Computed values

According to HSE06+D3, orthorhombic cesium tin bromide (Pnma, orthorhombic) has a calculated energy band gap of 1.2 eV.
According to HSE06 hybrid DFT, Ba2CuScO4 (P4/mmm, tetragonal) has a calculated energy band gap of 3.5 eV.
According to HSE06 hybrid DFT, AgMo3O4(PO4)3 (P-1) has a calculated energy band gap of 2.2 eV.
At the DD-RSH-CAM level, Fr2ScInI6 (Fm-3m, cubic) (keeping the Fr2YInI6 lattice) shows a calculated energy band gap of 4.0 eV.
According to DD-PBE0+SOC, MgZn5O6 (P3m1) has a calculated energy band gap of 3.5 eV.
According to HSE06 hybrid DFT, Y2Sc4S9 (P-3c1, trigonal) has a calculated energy band gap of 2.9 eV.
At the r2SCAN+rVV10 level, Ta2SbAs (P-6m2, hexagonal) shows a calculated energy band gap of 0.0 eV.
At the r2SCAN meta-GGA level, CaMgPd4Sn2 (R-3m, rhombohedral) shows a calculated energy band gap of 0.0 eV.
According to HSE06 hybrid DFT, Y5Bi4Sb (Immm, orthorhombic) has a calculated energy band gap of 0.0 eV.
According to r2SCAN meta-GGA, V2Ru5Si (Pbam) has a calculated energy band gap of 0.0 eV.
At the HSE06 hybrid DFT level, NaCd2GaF8 (Cmmm) shows a calculated energy band gap of 6.0 eV.
According to HSE06 hybrid DFT, RbCaPSe4 (P2_1/m, monoclinic) has a calculated energy band gap of 2.5 eV.
According to r2SCAN+rVV10, La3SbS6 (Cmc21) has a calculated energy band gap of 1.5 eV.
At the HSE06 hybrid DFT level, BiAlTe3 (P2_1/m, monoclinic) shows a calculated energy band gap of 0.9 eV.
At the HSE06 hybrid DFT level, a (11-20)-oriented surface of GaAl3As2Sb2 (P3m1, trigonal) (4.2 Å thick layer) shows a calculated energy band gap of 2.3 eV.
According to r2SCAN+U, Zn3Mn9O16 (P-4m2, tetragonal) has a calculated energy band gap of 1.4 eV.
At the r2SCAN+rVV10 level, In3Al2P2Sb3 (R3m, rhombohedral) (-1.5% [1-100] uniaxial strain) shows a calculated energy band gap of 0.0 eV.
According to DFT (PBEsol), LaAgIn3 (I4mm, tetragonal) has a calculated energy band gap of 0.0 eV.
According to HISS, La4CSeS2 (P2/m, monoclinic) (keeping the Y4CSeS2 lattice) has a calculated energy band gap of 0.0 eV.
According to CAM-B3LYP, Rb4I3BrF4 (Amm2, orthorhombic) (+0.5% [001] uniaxial strain) has a calculated energy band gap of 5.6 eV.
At the HSE06 hybrid DFT level, hexagonal zinc indium sulfide (P6_3mc, hexagonal) shows a calculated energy band gap of 1.1 eV. Measurements on ZnIn2S4 (P63mc) find a band gap of 2.4 eV (hexagonal, powder, UV-vis diffuse reflectance).
According to optB86b-vdW, B2SeS (P3m1, trigonal) has a calculated energy band gap of 1.9 eV.
At the DFT (PBEsol) level, CdHg3Se4 (P-43m) shows a calculated energy band gap of 0.0 eV.
According to HSE06 hybrid DFT, Ba3MgN (Pm-3m, cubic) has a calculated energy band gap of 0.0 eV.